{"compound": "Bi2CaO6", "space_group": "P-31m", "method": "r2SCAN", "bulk modulus [GPa]": 91}
{"compound": "C2LiNOZr3", "space_group": "P4/mmm", "method": "r2SCAN", "bulk modulus [GPa]": 209}
{"compound": "LaGa2", "space_group": "I41/amd", "method": "r2SCAN", "bulk modulus [GPa]": 74}
{"compound": "FeSi3", "space_group": "P21/m", "method": "r2SCAN", "bulk modulus [GPa]": 155}
{"compound": "CuNiY", "space_group": "P-6m2", "method": "r2SCAN", "bulk modulus [GPa]": 99}
{"compound": "GeN2Zn", "space_group": "P21/c", "method": "r2SCAN", "bulk modulus [GPa]": 169}
{"compound": "Mg5CdS6", "space_group": "C2/m", "method": "r2SCAN", "bulk modulus [GPa]": 80}
{"compound": "HfRhCuSn", "space_group": "F-43m", "method": "r2SCAN", "bulk modulus [GPa]": 168}
{"compound": "scheelite F4GdLi", "method": "r2SCAN0", "bulk modulus [GPa]": 87, "lab value": "bulk modulus = 76 GPa (Birch-Murnaghan fit)"}
{"compound": "Au2Pd2Zn", "space_group": "I4/mmm", "method": "r2SCAN", "bulk modulus [GPa]": 161}
{"compound": "Cu9Mn3Nd2P7", "space_group": "P-6", "method": "r2SCAN", "bulk modulus [GPa]": 116}
{"compound": "NPdV3", "space_group": "Pm-3m", "method": "HSE06", "bulk modulus [GPa]": 260}
{"compound": "YMgCuZn", "space_group": "F-43m", "method": "r2SCAN", "bulk modulus [GPa]": 71}
{"compound": "Bi2S6O21", "space_group": "P-1", "method": "r2SCAN", "bulk modulus [GPa]": 32}
{"compound": "B2CoIrSc", "space_group": "I-4m2", "method": "PBEsol", "bulk modulus [GPa]": 220}
{"compound": "Nb4InC2Se", "space_group": "P-6m2", "method": "r2SCAN", "bulk modulus [GPa]": 173}
{"compound": "GeSe", "space_group": "Cmcm", "method": "r2SCAN+rVV10", "bulk modulus [GPa]": 29, "lab value": "GeSe (Pnma): bulk modulus = 37.9 GPa"}
{"compound": "Bi2FeHf2Pd", "space_group": "I-42d", "method": "r2SCAN", "bulk modulus [GPa]": 128}
{"compound": "Ca2CuSi", "space_group": "Amm2", "method": "r2SCAN", "bulk modulus [GPa]": 48}
{"compound": "C3Nb2W2", "space_group": "C2/m", "method": "PET-MAD-S 1.6 (machine-learned potential)", "bulk modulus [GPa]": 283}
{"compound": "TlF", "space_group": "P4/nmm", "method": "r2SCAN+rVV10", "bulk modulus [GPa]": 25, "lab value": "TlF (Pbcm): bulk modulus = 19.1 GPa"}
{"compound": "Ni3Y7", "space_group": "P63mc", "method": "r2SCAN", "bulk modulus [GPa]": 55}
{"compound": "Cu4Mg3Sn", "space_group": "I4/mmm", "system": "keeping the Mg3Cu4Al lattice", "method": "HSE06", "bulk modulus [GPa]": 99}
{"compound": "ordered BeTe0.5S0.5", "space_group": "I-42d", "method": "r2SCAN", "bulk modulus [GPa]": 75}
{"compound": "YCuSi", "space_group": "P63/mmc", "method": "PBEsol", "bulk modulus [GPa]": 104}
{"compound": "CaGa4Pt6", "space_group": "P-6m2", "method": "r2SCAN", "bulk modulus [GPa]": 171}
{"compound": "CaCuScSeTe2", "space_group": "Cmcm", "method": "r2SCAN", "bulk modulus [GPa]": 52}
{"compound": "YPt8", "space_group": "I4/mmm", "method": "r2SCAN", "bulk modulus [GPa]": 227}
{"compound": "Mn11Nb4V3", "space_group": "P-3m1", "method": "PBEsol", "bulk modulus [GPa]": 248}
{"compound": "GaNiY", "space_group": "Pnma", "method": "r2SCAN+rVV10", "bulk modulus [GPa]": 102}
{"compound": "AlPt4YZn2", "space_group": "R-3m", "method": "r2SCAN", "bulk modulus [GPa]": 137}
{"compound": "Ti2ON2", "space_group": "P1", "method": "r2SCAN", "bulk modulus [GPa]": 231}